[experimental] La2Mn3Cu9P7 (P-6, Z = 1, single crystal, 173 K, single-crystal X-ray diffraction): volume of the conventional unit cell = 314.4 Å³